Simulation summary

formula & symmetry & case & theory & remark & result & measured \\
\hline
antifluorite sodium selenide & #225 & (001)-plane biaxial strain: +3% & PBE & - & volume 27.8 A^3/atom & unstrained Na2Se (Fm-3m): volume = 26.31 Å³/atom (diffraction) \\
Na$_2$HCl & #123 & - & rSCAN & doubtful: it includes the strain energy of another functional's geometry & mixing energy relative to NaCl and NaH in the Fm$\bar{3}$m structure 70.11 meV atom⁻¹ & - \\
TlAl$_3$P$_2$S$_2$(001) surface & #119 & - & r²SCAN+rVV10 & - & depth of the valence band maximum below the vacuum level in semilocal DFT 4.18 eV; surface semi-local DFT electron affinity (EA) 2.11 eV & - \\
CN$_2$S$_2$Cl$_2$ & #63 & - & r²SCAN+D4 & - & heat of formation 0.08 eV/atom & - \\